crystal	symmetry	system	functional	remark	result	lab value
ordered TiNiGe0.5Si0.5	R3m	-	PET-OMat-S (machine-learned potential)	-	Hill shear modulus 85.80 GPa; E_Hill 216.1 GPa; second-order elastic constant C11 265.7 GPa; second-order elastic constant C12 93.54 GPa; second-order elastic constant C13 89.58 GPa; second-order elastic constant C33 269.5 GPa	-
GaCrTi3Se8	R3m	-	r2SCAN+SOC	-	magnetic anisotropy energy density 0.0045 MJ/m³; MAE 0.0020 meV per magnetic atom	-
CaNiGe2O6	P2_1/c	-	r2SCAN+U	-	largest magnetic moment from the spin density integrated over an atomic sphere 1.70 μ_B; energy of the lowest competing magnetic order relative to the lowest altermagnetic order -4.8 meV per magnetic atom	CaNiGe2O6 (C2/c): ordered moment = 2.09 μB (for Ni, 1.4 K, neutron powder diffraction)
TlCl2(001)	I4_1/a	Cl termination above Tl	r2SCAN+rVV10	-	E_surf 0.19 J m⁻²	-
P-4m2 AlInP2(001) [zincblende (100)] on F-43m AlAs(100), fit 2	-	-	r2SCAN+rVV10 with HSE06 band edges	not checked against measurements	valence-band offset (AlInP2 minus AlAs) -0.12 eV; conduction-band offset (AlInP2 minus AlAs) 0.08 eV	-
PtSbSe	Pmn2_1	-	GGA-PBEsol	-	volumetric mass density 9.920 g/cc; average nearest-neighbor distance 2.594 angstrom; unit cell dimension a 4.061 angstrom; cell length b 5.174 angstrom; c 6.306 angstrom; minimum distance from Pt to any other atom 2.579 angstrom	-
U4Tc7Ge6	Im-3m	-	r²SCAN	-	formation enthalpy -0.48 eV atom⁻¹	-
LaEr3S6	P2_1/m	-	r²SCAN	-	La 5d electron count per atom (filled states) 1.7; La 4f electron count per atom (filled states) 0.2; lanthanum 4f band centre (filled states only, valence band top at zero) -1.70 eV; Er 5d electron count per atom (filled states) 1.8; S 3p electron count per atom (filled states) 4.7; sulfur 3p band centre (filled states only, valence band top at zero) -2.20 eV	-
TaPtNiCu	I-4m2	-	r²SCAN	-	density of states N(E) averaged over approximately E_F ± 0.2 eV 0.637 states/eV per atom; mean Fermi velocity ⟨v_F⟩ 1.819 10⁵ m/s	-
Mo	-	vacancy-mediated vanadium diffusion on the molybdenum sublattice	r²SCAN	-	3D migration energy barrier E_m 1.54 eV; highest saddle-point energy for solute jumps 1.54 eV; E_a for diffusion 4.65 eV; energy of vacancy formation 3.07 eV; E_b (solute–vacancy, positive = attractive) -0.04 eV	Mo (phase not stated): activation energy of diffusion = 4.9 eV (for V, 1803 to 1998 K, tracer)
La2Ru3Al	P63/mmc	-	r²SCAN	-	avg. Bader charge (La) 1.19 e; avg. Bader charge (Ru) -1.15 e; avg. Bader charge (Al) 1.07 e	-
Mg2Pb	Fm-3m	for T = 300 K	r²SCAN	-	phonon thermal conductivity 7.2 W/m·K; κ_lat without phonon-isotope scattering 7.4 W/m·K; κ_L at 100 nm grain size 4.8 W/m·K; lattice heat diffusivity 4.9 mm²/s; isochoric heat capacity per unit volume 1.48 MJ/(m³ K); heat-capacity-weighted anharmonic phonon linewidth as a percentage of frequency 1.3	-
Ca2NI	P6_3/mmc	-	r²SCAN	-	frequency of the highest phonon mode 470 cm^-1; ⟨ω_ph⟩ 201 cm^-1; equivalent Debye temperature for the first phonon frequency moment 385 K; largest phonon band gap 0 cm^-1; vibrational energy at 0 K 37.4 meV atom⁻¹; constant-volume specific heat capacity at 298 K 0.411 J/g·K	-
La3InO6	Cmc21	-	r²SCAN	-	E_hull 29 meV atom⁻¹; atomization energy per atom 6.33 eV atom⁻¹; volumetric mass density 6.33 g/cc	-
MgCd2S3	Cmc21	-	r²SCAN	-	P_s 53.3 μC/cm²; switching energy barrier ΔE (upper limit) 72.9 meV atom⁻¹; upper bound on the polar well depth 72.9 meV atom⁻¹; intrinsic coercive field E_c (upper bound) 23.4 MV/cm; total-energy difference E(nonpolar reference) − E(polar) 72.9 meV atom⁻¹	-
Nb3SnC2	P6_3/mmc	-	r²SCAN	-	DOS(E_F) (with SOC) 0.48 per eV per atom	-
C30H28S2	P-1	-	r2SCAN+rVV10	-	zz component of the S electric-field-gradient tensor in its principal axis system 17.3 ×10²¹ V/m²; EFG asymmetry parameter η at the S site 0.68; S quadrupolar coupling constant C_Q (absolute value) 29.1 MHz; frequency of the uppermost S NQR line 15.6 MHz	-
HfPd	P4/nmm	-	MN12-SX	-	calculated band-gap energy 0.00 eV	-
CuFeRhS4	P4_122	-	r²SCAN	-	largest magnetic moment from the spin density integrated over an atomic sphere 2.06 μ_B; average spin splitting in the highest 1 eV of occupied states 0.034 eV; average spin splitting in the lowest 1 eV of unoccupied states 0.035 eV; energy of the lowest competing magnetic order relative to the lowest altermagnetic order 0.7 meV per magnetic atom	-
Fr2V3O8	P4bm	-	HSE	-	calculated smallest direct gap 3.09 eV; calculated E_g (with SOC) 3.09 eV	-
NaSeO2F	P2_1/m	-	SevenNet-0 (machine-learned potential)	-	lowest zone-center optical phonon frequency (negative if imaginary) 26.69 cm^-1	-
Ni3PtO7	P-1	-	a learned potential, on a structure that the potential relaxed and DFT didn't	-	V_MLIP (MLIP-relaxed geometry, not DFT-relaxed) 9.44 A^3/atom; MLIP formation energy (MLIP-relaxed structure, no DFT relaxation) -0.787 eV atom⁻¹; energy relative to competing phases from a machine-learning potential, on a geometry optimized with the potential but not with DFT 81 meV atom⁻¹	-
LuSF	R-3m	-	HSE	-	mean atomic volume 18.6 A^3/atom	volume = 18.72 Å³/atom (diffraction)
Pt6MgAl	Fm-3m	-	PET-OMat-S (machine-learned potential)	-	lowest zone-center optical phonon frequency (negative if imaginary) 24.78 cm^-1	-
CoNi3	P6_3/mmc	-	r²SCAN	-	volumetric mass density 9.21 g/cc	-
BaCaGaF7	P2/c	-	r²SCAN	-	energy separation ΔE to the next valence band 0.00 eV	-
SrFeAuP	P4/nmm	-	r²SCAN	-	formation enthalpy -0.73 eV atom⁻¹	-
La12Fe6Sb	Im-3	-	r²SCAN	-	largest magnetic moment from the spin density integrated over an atomic sphere 2.32 μ_B	-
Y2In2SeS3	P3m1	-	r2SCAN+rVV10 and r2SCAN	-	vibrational frequency with the highest IR intensity 194 cm^-1; highest infrared intensity among the vibrational modes 1444 km/mol; total infrared intensity 4287 km/mol; highest polar LO phonon frequency 305 cm^-1	-
CdTe	-	gallium–hydrogen defect pair (Ga_Cd–H_i)	r²SCAN	-	metastable (2+/1+) charge transition level above the VBM 0.52 eV; metastable (1+/0) charge transition level above the VBM 0.09 eV	-
BiAl2Se4	P4/nnc	S on Se's site, in the growth that favours it most	r2SCAN+rVV10 with HSE06 band edges	-	E_form (E_F at midgap) 0.07 eV	-
CdZrZn2	P4/mmm	on the lattice of MgZrZn2	HSE	-	calculated band-gap energy 0.00 eV	-